DFT results

evGW0 from r2SCAN gives 2H-GaS a least direct gap by evGW0 of 3.25 eV. In the lab, GaS (P63/mmc) shows a smallest direct gap of 3.05 eV.